Simulation summary

Li1 Na5 Po2 Te1 (#44)
functional: optB88-vdW
average volume per atom: 32.7 Å3/atom

Cs2RbNbSe4 (P21/c)
functional: HSEsol
average volume per atom: 37.2 Å3/atom

Ce1 H1 I2 (#194)
functional: r²SCAN+D3(BJ)
average volume per atom: 28.9 Å3/atom

Ge1 Ir1 (#129)
functional: r²SCAN
average volume per atom: 15.1 Å3/atom
expt.: Ge1 Ir1 (Pnma): volume 15.37 Å³/atom (diffraction)